DFT results

- Rb2Li2CaZnSe4 in C222: PBEsol+D3(BJ) lowest optical phonon at the zone centre (negative if imaginary) 56.23 cm⁻¹
- yttrium orthoaluminate in Cmcm: r²SCAN (remark: has imaginary modes) electronic permittivity 3.31, refractive index 1.82, birefringence 0.006, reflectance below the gap 0.084, electronic polarisability 6.64 Å³ per formula unit, highest polar longitudinal frequency 943 cm-1 [measured: YAlO3 (Pnma): size of the birefringence = 0.017 (single crystal, at 589 nm); YAlO3 (orthorhombic distorted perovskite (Pbnm), Pnma): electronic permittivity = 3.625 (single crystal, along b, 300 K, spectroscopic ellipsometry); YAlO3 (perovskite): refractive index = 1.94 (emission peak 347 nm)]